## Y-Cu-Pb compound YCuPb (P6<sub>3</sub>mc, No. 186)
r²SCAN results
electrons per atom (filled shells, Y 4d): 2.1
band centre from the Fermi level (filled shells, Y 4d): -2.53 eV
electrons per atom (filled shells, Cu 3d): 9.7
band centre from the Fermi level (filled shells, Cu 3d): -3.43 eV
electrons per atom (filled shells, Pb 6s): 1.5
band centre from the Fermi level (filled shells, Pb 6s): -9.52 eV

## KAlGeO4 (P63)
r2SCAN shifted to the HSE06 gap results
refractive index at 589 nm (across c): 1.58
refractive index at 589 nm (along c): 1.57

## LiBaSrO<sub>6</sub>I (R3, No. 146)
GGA-PBEsol results
remark: without LO-TO splitting
highest zone-center phonon frequency: 701 cm-1

## Ta-Ru-In compound TaRu<sub>2</sub>In (Fm-3m, No. 225)
r²SCAN results
density of states within about 0.2 eV of the Fermi level: 0.128 states/eV per atom

## rubidium sodium copper arsenide RbNa<sub>3</sub>Cu<sub>2</sub>As<sub>2</sub> (Pm, No. 6)
r²SCAN results
energy above hull: 47 meV/atom
cohesive energy: 2.59 eV/atom
density: 3.80 g/cm³

## Tl3Pu2O7 (Cmmm)
r2SCAN+rVV10 results
electrons per atom (filled shells, Pu 5f): 4.8
band centre from the Fermi level (filled shells, Pu 5f): -2.06 eV
electrons per atom (filled shells, O 2p): 4.5
band centre from the Fermi level (filled shells, O 2p): -3.26 eV

## zirconium selenide ZrSe<sub>3</sub> (P2<sub>1</sub>/m, No. 11), (100) facet, top layer Se, then Se and Zr
r2SCAN+rVV10 results
surface energy: 0.39 J/m2

## SrSiO<sub>3</sub> (Pna2<sub>1</sub>, No. 33)
r²SCAN results
bulk over shear modulus: 2.84
longitudinal sound speed: 5.39 km/s
transverse sound speed: 2.64 km/s
mean sound speed: 2.96 km/s
Debye temperature: 342 K
minimum lattice thermal conductivity: 0.89 W/(m K)

## SrNb5Se8 (C2/m)
HSE results
sizes of the largest moments within atomic spheres (Nb): 0.21 μB

## nickel boride NiB (I4<sub>1</sub>/amd, No. 141)
r²SCAN results
field gradient Vzz (Ni): 2.75 ×10²¹ V/m²
field gradient's asymmetry (Ni): 0.41
quadrupole coupling size (Ni): 10.8 MHz
highest NQR line (Ni): 5.54 MHz
field gradient Vzz (B): 0.65 ×10²¹ V/m²
field gradient's asymmetry (B): 0.47

## magnesium thallium bismuth chloride MgTlBiCl<sub>6</sub> (P312, No. 149)
PET-OMat-S (machine-learned potential) results
shear modulus (Hill average): 6.01 GPa
Young's modulus (Hill average): 16.00 GPa
elastic constant C11: 32.76 GPa
elastic constant C12: 18.36 GPa
elastic constant C13: 10.75 GPa
elastic constant C33: 14.65 GPa

## NaPr(SeO4)2 (P-1), Cl on O's site, site 2i at 0.27 0.8 0.98, in equilibrium with the phases into which the crystal would decompose
r2SCAN with HSE06 band edges results
remark: further charges may be stable
formation energy with Fermi level in mid gap: 2.37 eV

## EuTl3 (P63/mmc)
r²SCAN results
volume: 28.7 Å³/atom
expt.: EuTl3 (Pm-3m): volume = 26.26 Å³/atom (diffraction)

## Ba3CuTa2O9 (C2/m)
r2SCAN+U results
net magnetic moment: 0.00 μB/atom

## CoNi7Si8 (P-1), at 300 K
r²SCAN results
remark: metallic, and in good metals electrons carry most of the heat; the lattice part leaves out scattering by electrons, so may be too high
lattice thermal conductivity: 10 W/(m K)
isotopically pure lattice thermal conductivity: 10 W/(m K)
lattice thermal conductivity in 100 nm grains: 6.5 W/(m K)
lattice thermal diffusivity: 3.3 mm²/s
isochoric heat capacity: 3.02 MJ/(m³ K)
heat capacity weighted anharmonic linewidth percent of frequency: 0.99

## InAlBP<sub>3</sub> (Pmn2<sub>1</sub>, No. 31)
DFT-LDA results
formation energy: -0.22 eV/atom

## Ti7Mo6 (R-3m), -0.75% biaxial strain in the (0001) plane
r²SCAN results
calculated band gap: 0.00 eV

## zirconium gold antimonide Zr<sub>6</sub>AuSb<sub>2</sub> (P-62m, No. 189)
r²SCAN results
unscreened plasma energy of free electrons: 2.90 eV
least unscreened plasma energy over polarisations: 1.57 eV
lowest plasmon: 16.26 eV
sunlight absorbed by an opaque piece: 45 %
daylight through a 10 nm film: 23 %
width of hyperbolic range: 0.00 eV

## SrGaAs (Pnma)
r2SCAN+rVV10 results
formation energy: -0.96 eV/atom

## sodium copper hafnium sulfide NaCuHfS<sub>3</sub> (Cmcm, No. 63)
r²SCAN results
distance to the next valence band: 0.24 eV

## Ba-Ag-Au compound Ba<sub>3</sub>AgAu<sub>3</sub> (Imm2, No. 44)
r²SCAN results
states at the Fermi level per eV per atom of its element (Ba 5d): 0.89
states at the Fermi level per eV per atom of its element (Ag 4d): 0.026
states at the Fermi level per eV per atom of its element (Au 5d): 0.039

## rhombohedral AuCrS2 (No. 166)
r2SCAN+rVV10 results
net magnetic moment: 0.00 μB/atom

## RbLiZn2O3 (P42/mnm), electrons
r2SCAN + SOC results
Seebeck coefficient at 900 K (doping 1e+18 per cm³): -501 μV/K
Seebeck coefficient at 900 K (doping 1e+19 per cm³): -305 μV/K
Seebeck coefficient at 900 K (doping 1e+20 per cm³): -132 μV/K

## Gd<sub>2</sub>NBr<sub>3</sub> (P-1, No. 2), for T = 600 K
r2SCAN+rVV10 results
cubic forces at classical thermal displacements percent of harmonic: 23
four phonon percent of heat carrying phonons scattering: 16
tunnelling percent of conductivity: 44

## lanthanum gallium selenide LaGaSe<sub>2</sub> (Pmn2<sub>1</sub>, No. 31)
r²SCAN results
hole mass (harmonic mean over directions): 0.372 m_e
median energy of the optical transitions: 4.127 eV

## Ir-In-Bi compound Ir<sub>4</sub>InBi<sub>12</sub> (Im-3, No. 204)
r2SCAN+rVV10 results
bulk modulus: 89 GPa

## cesium titanium fluoride Cs<sub>2</sub>TiF<sub>6</sub> (Fm-3m, No. 225), mobile holes (h⁺)
r2SCAN + SOC results
remark: The holes are so heavy that they may hop rather than move in bands, which the calculation assumes
highest power factor over relaxation time (300 K): 2.5 ×10¹⁰ W/(m K² s)
highest power factor over relaxation time (600 K): 1.9 ×10¹⁰ W/(m K² s)
highest power factor over relaxation time (900 K): 2.0 ×10¹⁰ W/(m K² s)

## PdHBr<sub>4</sub> (C2/c, No. 15)
r2SCAN+rVV10 results
net magnetic moment: 0.17 μB/atom

## HfZn3Ga3 (R-3m)
HSE results
bulk modulus: 81 GPa

## CuGa<sub>2</sub>AsSe<sub>2</sub> (I-4m2, No. 119), copper vacancy, in the growth environment that most promotes this defect
r2SCAN with HSE06 band edges results
formation energy with Fermi level at valence band top (charge 0): 0.58 eV
formation energy with Fermi level at valence band top (charge -1): 0.63 eV

## Mn-Ti-Al compound Mn<sub>2</sub>TiAl (P4/mmm, No. 123)
r²SCAN results
plasma frequency: 3.00 eV
rms Fermi velocity: 3.64 ×10⁵ m/s
resistivity times mean free path: 20.1 ×10⁻¹⁶ Ω m²
lowest plasma frequency: 0.20 eV
highest plasma frequency: 3.67 eV
resistivity times mean free path along best axis: 13.4 ×10⁻¹⁶ Ω m²

## calcium platinum silicide Ca<sub>2</sub>Pt<sub>8</sub>Si (Amm2, No. 38)
r2SCAN, harmonic results
top of the phonon spectrum by r2SCAN: 485 cm⁻¹
lowest phonon among the waves that double the cell (negative if imaginary) by r2SCAN: 10 cm⁻¹
ratio of the lowest phonon gap's upper edge to its lower (1 if there is no gap) by r2SCAN: 1.1
root-mean-square displacement of Pt along one axis at 0 K by r2SCAN: 0.03131 Å
mean force constant of Pt by r2SCAN: 187 N/m
root-mean-square displacement of Pt along one axis at 298 K by r2SCAN: 0.08 Å